Computed values

When ZrTiSn [P-62m] is calculated with r²SCAN, the volume is 20.9 Å³/atom.

We ran r²SCAN on AlNi15Zn4 [P4/mmm] and found that its volume is 11.0 Å³/atom.

We ran r²SCAN on Cu5Ni6Sn [Cmmm] and found that its volume is 11.6 Å³/atom.

When CdMg2Se3 [Cc] is calculated with r2SCAN+rVV10, the volume is 26.8 Å³/atom.

We ran PET-OMat-S (machine-learned potential) on ordered Ga0.4Al0.6N [Imm2] (at 20 GPa) and found that its volume is 10.1 Å³/atom.

Experiment gives BiTe (Fm-3m) a volume of 33.85 Å³/atom (diffraction). We ran rev-vdW-DF2 on bismuth monotelluride (BiTe) [Fm-3m] and found that its volume is 33.7 Å³/atom.

In the lab, VO2 (P21/c) shows a volume of 9.79 Å³/atom (diffraction). When VO2(M1) [P21/c] is calculated with r2SCAN+U, the volume is 9.9 Å³/atom.

Experimentally, C4H8N3O3P (P21) has a volume of 9.84 Å³/atom (273 K, diffraction). When C4H8N3O3P [P21] is calculated with r2SCAN+rVV10, the volume is 9.2 Å³/atom.

When MgCdZn2Te4 [R3m] is calculated with r2SCAN+D3(BJ), the volume is 30.9 Å³/atom.

When Ba3CrS9U2 [P-3m1] is calculated with r2SCAN+rVV10, the volume is 25.4 Å³/atom.

We ran LDA on CuHfTiZn [P4mm] and found that its volume is 15.2 Å³/atom.

When NbCr4C2N [R-3m] is calculated with r²SCAN, the volume is 11.1 Å³/atom.

When MgAl2Te3Se [Aem2] is calculated with r2SCAN+rVV10, the volume is 30.3 Å³/atom.

We ran r²SCAN on BaIn2ZrSe6 [P-1] and found that its volume is 32.5 Å³/atom.

Measurements on Cu2ZnSnS4 (I-4) find a volume of 20.02 Å³/atom (293 K, diffraction). We ran HSE on Cu2ZnSnS4 [Pmn21] and found that its volume is 20.2 Å³/atom.

We ran optB88-vdW on ordered Hf0.75Zr0.25O2 [P-4m2] and found that its volume is 11.3 Å³/atom.

As measured, unstrained SeO2 (P42/mbc) has a volume of 14.65 Å³/atom (173 K, diffraction). We ran r2SCAN+D3(BJ) on β-selenium dioxide (+1.6% biaxial strain in the (001) plane) and found that its volume is 14.4 Å³/atom.

We ran SevenNet-0 (machine-learned potential) on AgBi2F8 [C2/m] and found that its volume is 14.6 Å³/atom.

We ran r2SCAN+U on Ba4NiO12Tc2 [R-3m] and found that its volume is 13.6 Å³/atom.

When Cu3Ru2 [I4/mmm] is calculated with r²SCAN, the volume is 12.5 Å³/atom.

As measured, Au2CdF8 (P4/mcc) has a volume of 15.55 Å³/atom (diffraction). When Au2CdF8 [P4/mcc] is calculated with r²SCAN, the volume is 15.5 Å³/atom.

We ran r²SCAN on Fe2V3 [P4/mmm] and found that its volume is 12.7 Å³/atom.

When CrMo2N4Nb [P-3m1] is calculated with r²SCAN, the volume is 9.7 Å³/atom.

When Cd2SiTe4 [I-42m] is calculated with LDA, the volume is 31.7 Å³/atom.